DFT results

| compound | space group | theory | incompressibility [GPa] | lab value |
|---|---|---|---|---|
| Ca₂HfO₄ | P4₁22, #91 | r²SCAN | 121 | - |
| WNi3 | Pmmn | PET-OMat-S (machine-learned potential) | 245 | - |
| Nb₆RhSn | Pm3̄, #200 | r²SCAN | 187 | - |
| Be₄RuGe | F4̄3m, #216 | optPBE-vdW | 156 | - |
| CaIrIn₆ | P4/mmm, #123 | r²SCAN | 62 | - |
| Sr₂ZnAs₂ | Ibam, #72 | r2SCAN+rVV10 | 51 | - |
| AgAlGeS4 | I-4 | r²SCAN | 40 | - |
| Gd₂Pt₃InGa₄ | Cmc2₁, #36 | r²SCAN | 118 | - |
| Cd₃Zn₂STe₄ | Cm, #8 | r²SCAN | 47 | - |
| V₂Ni₉Cu | P4/mmm, #123 | r²SCAN | 229 | - |
| Fe₄CoSiB₂ | I4/mcm, #140 | r²SCAN | 208 | - |
| TaWCo4 | P63mc | PET-OMat-S (machine-learned potential) | 227 | - |
| NaAg3Ga2 | P6/mmm | r²SCAN | 66 | - |
| Mg₅AgGa₄ | P4/mmm, #123 | r²SCAN | 57 | - |
| ammineite (Cu(NH₃)₂Cl₂) | - | r2SCAN+rVV10 | 25 | - |
| La₂ScSnN | P4/mmm, #123 | PBEsol | 85 | - |
| Pm₂Mg₃Hg₃ | R3m, #160 | r²SCAN | 60 | - |
| Sc2Cu2Al2InSn | Cmmm | PBEsol | 93 | - |
| NdTe₂ | P4/nmm, #129 | r2SCAN+rVV10 | 62 | - |
| YNb3(PO4)6 | R3 | r²SCAN | 56 | - |
| Ba₃SrPd | Pmn2₁, #31 | r2SCAN+rVV10 | 13 | - |
| InGa₃P₂Sb₂ | Amm2, #38 | HSE06 | 63 | - |
| coesite (SiO₂) | - | r²SCAN | 105 | bulk modulus = 96 GPa (coesite, single crystal, 298 K, isothermal, diamond-anvil single-crystal XRD) |
| Cu2CdSiSTe3 | Cm | PBEsol | 62 | - |
| Sr₄Mg₄HgCo₃(PO₄)₈ | P1, #1 | r2SCAN+U | 83 | - |
| NbVMo | P3m1, #156 | PBEsol | 214 | NbVMo (alloy, Im-3m): bulk modulus = 223.1 GPa (from elastic constants measured by in-situ neutron diffraction) |
| RbCd4P2Sb | R-3m | MACE-MPA-0 (machine-learned potential) | 34 | - |
| SrCa₅Mg₄ | P4/mmm, #123 | r²SCAN | 22 | - |
| NiCuSn₂ | P3̄m1, #164 | r²SCAN | 107 | - |
| BaInAl | C2/m | r²SCAN | 36 | - |
| Heusler ErAu₂In | - | r²SCAN | 107 | - |
| In₂Ga₂AlP₅ | Imm2, #44 | PBEsol | 77 | - |